Calculated properties

Calculations on intermetallic GdMgPt [P-62m, #189] with r2SCAN yield a net magnetic moment μ of 2.52 μ_B/atom. As measured, GdMgPt (P-62m) has a net moment of 2.41 μB/atom.

Calculations on Tl2SnAs2S6 [P-3] with r²SCAN+rVV10 yield a ⟨V_Bader⟩(Tl) of 29.2 Å3, a ⟨V_Bader⟩(Sn) of 15.0 Å3, a ⟨V_Bader⟩(As) of 19.3 Å3 and a ⟨V_Bader⟩(S) of 27.4 Å3.

With r2SCAN, we obtain for Ga₄BAs₅ [I-4m2, #119] (ε = +2% along [100], all other strain components zero) a lowest zone-center optical phonon frequency (negative if imaginary) of 65.39 cm⁻¹.

Calculations on a (100)-oriented surface of intermetallic Pd₅Ni₇ [C2/m, #12] (5.8-Å-thick slab) with PBEsol yield a net magnetic moment μ of 0.59 μ_B/atom.

With r2SCAN, we obtain for zeta-phase Ta₄C₃ a crystallographic density Dx of 14.68 g cm⁻³, an energy relative to the most stable decomposition products of -2 meV/atom, an energy of cohesion of 8.52 eV/atom and a total density of states (TDOS) at EF of 0.20 per eV per atom.

With r2SCAN, we obtain for intermetallic Sr₂PdPt₃Al₄ [P-4m2, #115] an optical reflectivity R at 450 nm of 61 %, an optical reflectivity R at 550 nm of 65 %, an optical reflectivity R at 633 nm of 66 % and an optical reflectivity R at 650 nm of 67 %.

Calculations on a zinc interstitial (Znᵢ) in ZnSO₄ [Pnma, #62] with r²SCAN with HSE06 band edges (remark: further charges may be stable; By its imaginary polar vibration the perfect crystal would distort at 0 K, and these numbers are for the undistorted form) yield an emission linewidth at 300 K for hole capture by the 0 charge state of 0.90 eV.

With r²SCAN+U, we obtain for thallium tin vanadium fluoride (TlSnVF₆) [P1, #1] an electron effective mass along the c axis of 11 mₑ.

With r2SCAN, we obtain for lanthanum rhodium fluoride (LaRhF₆) [R-3, #148] a shear elastic modulus of 11 GPa and a Young's modulus of 27 GPa.

With r2SCAN, we obtain for yttrium scandium zinc oxide (Y₂ScZnO) [P4/mmm, #123] a ΔHf of -1.42 eV/atom.

Calculations on C₆H₂₆As₂Mn₃N₈S₆ [P-1, #2] with r²SCAN+rVV10 yield an elastic stiffness constant C45 of -1.0 GPa, an elastic stiffness constant C46 of -2.4 GPa and an elastic stiffness constant C56 of -3.6 GPa.

With HSE06, we obtain for Y₃SiC [Pm-3m, #221] (at the lattice parameters of Sc₃SiC) a lowest zone-center optical phonon frequency (negative if imaginary) of 147.8 cm⁻¹.

Calculations on intermetallic ScZr₂TiBi₂ [I4mm, #107] with r²SCAN + spin-orbit coupling yield a Sc orbital moment for magnetization along the c axis of -0.001 μB.

With GFN1-xTB (tight binding), we obtain for intermetallic Pd₇Al [Fm-3m, #225] a VRH shear modulus G of 21.01 GPa, a Young's modulus (Voigt–Reuss–Hill average) of 60.03 GPa, a single-crystal elastic constant C11 of 155.6 GPa, a single-crystal elastic constant C12 of 133.2 GPa, a single-crystal elastic constant C44 of 32.02 GPa and a polycrystalline Poisson's ratio ν (Hill average) of 0.429.

With r2SCAN, we obtain for PoF₄ [I4₁/amd, #141] a Po 6p PDOS per atom integrated over occupied states of 1.2, a mean energy of the filled polonium 6p states measured from the valence band edge of -4.69 eV, a F 2p PDOS per atom integrated over occupied states of 5.6 and a mean energy of the filled fluorine 2p states measured from the valence band edge of -2.53 eV.

With r²SCAN+rVV10 with HSE06 band edges, we obtain for Fm-3m ThO₂(110) grown on Cmc2₁ ZrGeTe₄(010) a VBO (film relative to the substrate) of -1.46 eV and a CBO (film relative to the substrate) of 3.93 eV.

Calculations on Ba₄Se₃Br [I4/mmm, #139] with r²SCAN+rVV10 yield a Ba 5d partial density of states at the Fermi level per eV per Ba atom of 0.50, a Se 4p partial density of states at the Fermi level per eV per Se atom of 0.030 and a Br 4p partial density of states at the Fermi level per eV per Br atom of 0.017.

Calculations on Hf3MoAs6 [P21/m] with r²SCAN+rVV10 yield a calculated band gap of 0.00 eV.

Calculations on beryllium silver tin selenide (BeAg₂SnSe₄) [I-42m, #121] with r2SCAN yield a ΔHf of -0.42 eV/atom.

With r2SCAN, we obtain for holmium osmium silicide (Ho₃Os₄Si₁₃) [Pm-3n, #223] a total DOS at the Fermi energy calculated with SOC of 0.28 per eV per atom.

Calculations on the (10-12) surface of Y3P2Se [P-3m1] (ending in Y over YP2Se) with r2SCAN yield an Y surface-atom displacement along the outward normal, referenced to the slab center of -0.21 angstrom.

Calculations on UTe₂Br₆ [P-1, #2] with r²SCAN+rVV10 yield a ΔHf of -1.01 eV/atom.

Calculations on a (-111)-oriented surface of gold phosphide (AuP₁₀) [P-1, #2] (top layer Au₂P, then 2 P, from the bulk band edges) with HSE06 yield a surface IP of 5.10 eV.

With r²SCAN+U, we obtain for dysprosium vanadium oxide (Dy₂VO₅) [P2₁/c, #14] an average electron effective mass of 6.80 mₑ.